Gold has a first ionization energy of 9.23 eV.

The first ionization energy of mercury is 10.44 eV.

Tables give the first ionization energy of thallium as 6.11 eV.

The element lead has a first ionization energy of 7.42 eV.